First-principles data

| compound | space group | system | theory | remark | result | measured |
|---|---|---|---|---|---|---|
| monoclinic K$_{2}$BaOsO$_{6}$ | P2$_{1}$/c, monoclinic | ISPIN = 1 | r2SCAN meta-GGA | - | average volume per atom 16.7 Å³ per atom | - |
| delta-UO$_{3}$ | - | - | HSE06 hybrid DFT | - | calculated band gap 3.27 eV | band gap 2.17 eV (experimental value quoted from Idriss) |
| orthorhombic ScCoGa$_{4}$ | Cmcm, orthorhombic | - | r2SCAN meta-GGA | - | unscreened free-electron (Drude) plasma energy 4.40 eV; smallest principal Drude plasma energy ħω_p 2.99 eV; ħω of the lowest plasmon 14.85 eV; solar absorptance of an opaque sample 39 %; visible light transmission (VLT) through a 10 nm film 16 %; bandwidth of hyperbolic dispersion 0.00 eV | - |
| hexagonal BaO | P6$_{3}$/mmc, hexagonal | - | r2SCAN meta-GGA | - | convex hull distance ΔE$_{hull}$ 10 meV per atom; cohesive energy per atom 5.19 eV/atom; volumetric mass density 6.05 g/cm^3 | BaO (Fm-3m): cohesive energy 241 kcal/mol, or 5.23 eV per atom (298 K); BaO (rock salt, Fm-3m): density 5.992 g/cm³ (298 K, X-ray density) |
| a-SrTiO$_{3}$ | - | Ga at the Ti position, mean of the individual site values | HSE06 hybrid DFT | this method missed its lab check; a learned potential made the glass | ε$_{vert}$(0→-1) − E$_{VBM}$ 2.92 eV; vertical charge transition level below the CBM, charge 0 to -1 1.92 eV | - |
| orthorhombic K$_{3}$TcO$_{4}$ | Pmn2$_{1}$, orthorhombic | - | HSE06 hybrid DFT | - | calculated band gap 2.40 eV | - |
| tetragonal La$_{2}$RhPt$_{3}$Ge$_{4}$ | P$\bar{4}$m2, tetragonal | - | r2SCAN meta-GGA | - | size of the spin moment per rhodium atom with spin-orbit interaction included 0.10 μB; size of the spin moment per platinum atom with spin-orbit interaction included 0.01 μB; net spin moment with SOC 0.15 μB per formula unit | - |
| HfTiTe4 | P2/m | - | optB88-vdW | without LO-TO splitting | highest optical phonon frequency at Γ 226 cm^-1 | - |
| triclinic CuCoP$_{2}$O$_{7}$ | P1, triclinic | - | r²SCAN+U | - | E$_{form}$ -2.00 eV/atom | - |
| cubic Pt$_{3}$Ga | Pm$\bar{3}$m, cubic | same cell size and shape as Pt$_{3}$Sn | PET-MAD-S 1.6 (machine-learned potential) | - | lowest q = 0 optical phonon frequency ν$_{opt}$ (minus sign if imaginary) 50.49 cm^-1 | - |
| monoclinic K$_{2}$ThMo$_{3}$O$_{12}$ | C2/c, monoclinic | - | r2SCAN meta-GGA | - | convex hull distance ΔE$_{hull}$ 55 meV per atom; cohesive energy per atom 5.77 eV/atom; volumetric mass density 4.51 g/cm^3; DFT+SOC formation energy -2.513 eV/atom | density 4.75 g/cm³ (monoclinically distorted scheelite, from lattice constants, X-ray) |
| monoclinic VTiSe$_{3}$Te | Cm, monoclinic | - | PBEsol+DMFT | - | max. long-lived d moment (PM state) 1.100 μB; largest unscreened (instantaneous) d-shell local moment 2.072 μB; quasiparticle mass renormalization 1.932 | - |
| tetragonal SrMg$_{2}$Pd$_{2}$ | I4/mmm, tetragonal | - | r2SCAN meta-GGA | - | absorption cross section per unit volume of a small sphere in water from 400 to 700 nm 29 μm²/μm³; absorption cross section per unit volume of a small sphere in water from 700 to 1350 nm 4.8 μm²/μm³ | - |
| rhombohedral Mg$_{3}$MoO$_{6}$ | R3, rhombohedral | - | r2SCAN meta-GGA | - | modulus of elasticity in shear 79 GPa; elastic modulus 202 GPa | - |
| tetragonal Y$_{2}$NiIn$_{8}$ | P4/mmm, tetragonal | - | r2SCAN meta-GGA | - | interband imaginary permittivity ε″ at 3 eV 14; interband imaginary permittivity ε″ at 5 eV 7.2 | - |
| trigonal SrPt$_{2}$O$_{6}$ | P$\bar{3}$1m, trigonal | at 300 kelvin | r2SCAN meta-GGA | - | median group speed of heat-carrying modes in the direction of poorest heat conduction 1.2 km/s; median phonon lifetime (heat-carrying modes, minimum-κ direction) 16 ps | - |